DFT results

DFT-PBEsol gives CoNbVO6 (cobalt niobium vanadium oxide) in P1 (remark: without LO-TO splitting) a maximum zone-center phonon frequency (no LO-TO splitting) of 853 1/cm.
DFT-HSE06 gives β-HgB4O7 a computed bandgap energy of 3.5 eV.
r²SCAN with HSE06 band edges predicts that the Si vacancy in SrSiO3 in P-1 (2i position, fractional coordinates 0.38, 0.66, 0.71) (remark: further charges may be stable) has a (-1/-2) CTL above the VBM of 3.02 eV, a (-1/-2) CTL below the CBM of 3.17 eV, a (-2/-4) CTL above the VBM of 4.29 eV and a (-2/-4) CTL below the CBM of 1.90 eV.
DFT (LDA) predicts that C8H18N2Se4 in C2/m (remark: doubtful: it includes the strain energy of another functional's geometry) has an E_form of -0.1 eV atom⁻¹.
r²SCAN+rVV10 predicts that Ag(100) deposited on Li2AgSb(100) has a minimum interfacial distance of 2.60 Å and a potential step due to the interface dipole of 1.06 eV.
r²SCAN+SOC gives valence-band holes in Ag2CdSnTe3S in Cm (remark: The undoped crystal's own electrons and holes change the coefficient by 10 μV/K or more up to 10¹⁸ per cm³ at 300 K, up to 10¹⁹ at 600 K and up to 10²⁰ at 900 K, and the second set's often at heavier doping and lower temperature too. Those values, of which some even have their sign reversed, hang on the gap, and on giving electrons and holes the same relaxation time. r2SCAN usually makes a gap too narrow. HSE06 gives these bands a gap of 0.57 eV) a peak τ-scaled power factor σS²/τ at 300 K under the constraint abs(S) ≥ 100 μV K⁻¹ of 6.1 ×10¹⁰ W/(m K² s).
DFT-PBEsol gives NaInS2 (sodium indium sulfide) in R-3m an average volume per atom of 21 Å³ per atom. As measured, it has a volume of 20.76 Å³/atom (diffraction).
r²SCAN with HSE06 band edges predicts that Al vacancy in GaAl3O6 in R-3 (site 6c at 0 0 0.43) has a number of unpaired spins in charge state -2 of 1 and a number of unpaired spins in charge state -3 of 0.00.